Computed values

According to PBE, tetragonal LiSbF6 in #84 has a theoretical density of 2.90 g/cm3, an E_compound − E_competing phases of 19 meV per atom and an atomization energy per atom of 3.89 eV/atom.

At the r2SCAN level, BeSnF4 in Pmn21 shows a theoretical density of 3.88 g/cm3 and an atomization energy per atom of 4.71 eV/atom.

According to HSE06 defect energies with PBEsol spin-orbit shift, GaSe-based alloy (InSe fraction: 30%, dopant: Cd, doping level: 10^16.15/cm³, growth temp.: 510 °C, anion share: 1) has an acceptor ionisation energy of 0.221 eV.

According to PBEsol, Ga3P2As in P3m1 has a lattice constant a of 3.897 Å, a cell length c of 9.551 Å, a theoretical density of 4.575 g/cm3 and an average nearest-neighbor distance of 2.368 Å.

According to optB86b-vdW, orthorhombic ZnSb2O3Cl2 in #62 has a magnetic moment of 0.00 μ_B/atom.

According to BEEF-vdW, tetragonal MgMoO4 in #113 has a theoretical density of 4.47 g/cm3.

At the r2SCAN level, cubic Ta3Nb in #225 shows a cell volume per atom of 18.1 Å³ per atom.

At the GW (G₀W₀@PBE) level, 2H-SnS2 in #164 shows a calculated band gap of 1.93 eV. As measured, it has a band gap of 2.3 eV (hexagonal).

According to PBEsol, hexagonal YOs3B2 in #191 has an E_form of -0.33 eV/atom.

According to r2SCAN+rVV10, monoclinic CsTlF2 in #11 has a theoretical density of 6.56 g/cm3, an E_compound − E_competing phases of 29 meV per atom and an atomization energy per atom of 3.60 eV/atom.

At the r2SCAN level, tetragonal Ca2MnRuGe2 in #115 shows a theoretical density of 5.17 g/cm3, an atomization energy per atom of 4.12 eV/atom and a density of states at the Fermi level of 0.459 per eV per atom.

At the r2SCAN+rVV10 level, monoclinic K2Ti6O12S in #12 shows a bulk modulus B0 of 107 GPa.

According to PBEsol, cubic K in #229 (remark: doubtful) has a cell volume per atom of 70.7 Å³ per atom. Experiment gives it a volume of 75.62 Å³/atom (diffraction).

According to HSE06, tetragonal SrAu2O2 in #141 has a calculated smallest direct band-gap energy Eg,dir of 2.22 eV.

According to PBE, monoclinic Ag2Mn3O8 in #12 has an E_form of -1.18 eV/atom.

At the r2SCAN level, cubic NaBaSi2O6 in #225 shows a volumetric lattice heat capacity CV/V at 298 K from r2SCAN harmonic phonons of 3.25 MJ/(m³·K).

At the r2SCAN level, monoclinic BaYAgS3 in #12 shows a cell volume per atom of 24.8 Å³ per atom.

According to r2SCAN, V3Co in Pm-3n has a cell volume per atom of 12.3 Å³ per atom.

At the MACE-MPA-0 (machine-learned potential) level, trigonal SrAl2Ge2 in #164 shows an E_form of -0.39 eV/atom.

According to r2SCAN, orthorhombic LiRuO2 in #58 (remark: the magnetic order is undecided) has a maximum on-site magnetic moment of 0.15 μ_B, a saturation magnetic polarisation Js of 0.08 T, a spin polarization ratio at the Fermi energy (absolute value) of 7 % and an energy change from FM to the most stable non-FM ordering of 0.0 meV per magnetic atom.

According to r2SCAN, cubic Cs2LiScI6 in #225 has a magnetic moment of 0.00 μ_B/atom.

According to PBE+D3, the (110) surface of zinc-blende GaP in F-43m (21.1 Å film) has a CBM depth below vacuum of 4.23 eV. As measured, it has a surface electron affinity of 3.74 eV ((110) face, photoemission ionisation energy less the band gap).

According to r2SCAN, trigonal Hf2BBi2 in #164 has a magnetic moment of 0.00 μ_B/atom.

According to r2SCAN, K2NiF4-type Ba2ZrS4 has an electron effective mass m* of 0.30 m_e.

According to MACE-MPA-0+D3(BJ) (machine-learned potential), a two-dimensional crystal of monoclinic Sn2SSe3 in #6 (2-layer-thick film) has a cleaving energy of 0.38 J/m².

At the r2SCAN, for the best-conducting or the mean polarisation level, orthorhombic CaGaSn in #62 (remark: above a zero of ε1 at 0.72 eV that is too damped to count) shows a lowest plasmon energy ħω_p (highest-conductivity or averaged polarization) of 12.86 eV.

According to PBE, body-centered cubic Sn (at a pressure of 0.5 GPa) has a cell volume per atom of 27.4 Å³ per atom. As measured, Sn (I41/amd) at ambient pressure has a volume of 27.05 Å³/atom (diffraction).

At the rev-vdW-DF2 level, monoclinic Sn2OF2 in #12 shows a magnetic moment of 0.00 μ_B/atom.

According to PBEsol, rhombohedral MgZnO2 in #166 ((11-20)-plane biaxial strain: +1.5%) has a frequency of the lowest Γ-point optical mode (negative values denote imaginary frequencies) of 143.9 cm⁻¹, a Tr(κL)/3 at room temperature of 8.587 W/m·K, a κL perpendicular to c at room temperature of 9.314 W/m·K and an orientation-averaged phonon thermal conductivity at room temperature for isotopically pure material of 8.759 W/m·K.

At the r2SCAN+rVV10 level, tetragonal Ag2CdGeSe4 in #82 shows a cell volume per atom of 26.0 Å³ per atom.

According to time-dependent LDA, HfMo8Ga in R-3m has an energy loss at the strongest EEL peak by time-dependent density functional theory of 23.4 eV.

According to r2SCAN, orthorhombic AgHF3 in #62 has a theoretical density of 4.64 g/cm3 and an atomization energy per atom of 3.00 eV/atom.